| Crystal | Space group | Functional | Remark | Formation energy from the elements [eV/atom] | experiment |
|---|---|---|---|---|---|
| CsScCdF6 (cesium scandium cadmium fluoride) | P312, trigonal | HSE06 | doubtful: it includes the strain energy of another functional's geometry | -3.30 | - |
| K4ZnU3N8 (potassium zinc uranium nitride) | R-3m, rhombohedral | r2SCAN | - | -0.91 | - |
| MgHg2F6 | P-31m | vdW-DF-cx | doubtful: it includes the strain energy of another functional's geometry | -2.09 | - |
| AlGaIr2Fe2Zr2 | P-4m2, tetragonal | r2SCAN | - | -0.59 | - |
| K2NaInBr4 (potassium sodium indium bromide) | P2/m, monoclinic | r²SCAN+rVV10 | - | -1.58 | - |
| Zn3FeTi4O12 (zinc iron titanium oxide) | R3, rhombohedral | r2SCAN | - | -2.60 | - |
| Pb4SSe2Te | R3m, rhombohedral | PBEsol | - | -0.50 | - |
| Ca2ZnAsN | P21/m | r²SCAN+rVV10 | - | -1.07 | - |
| Cr-Ni compound CrNi | P4/mmm, tetragonal | r2SCAN | - | 0.22 | - |
| ThSiO4 | I41/amd, tetragonal | r2SCAN | - | -3.63 | formation enthalpy -2144 kJ/mol (powder, 298 K, oxide melt solution calorimetry) |
| CuIn2AsSe2 | I-4m2 | HSE06 | - | -0.51 | - |
| Sr2LaRuO6 (strontium lanthanum ruthenium oxide) | P4/mmm, tetragonal | PBEsol | - | -2.15 | - |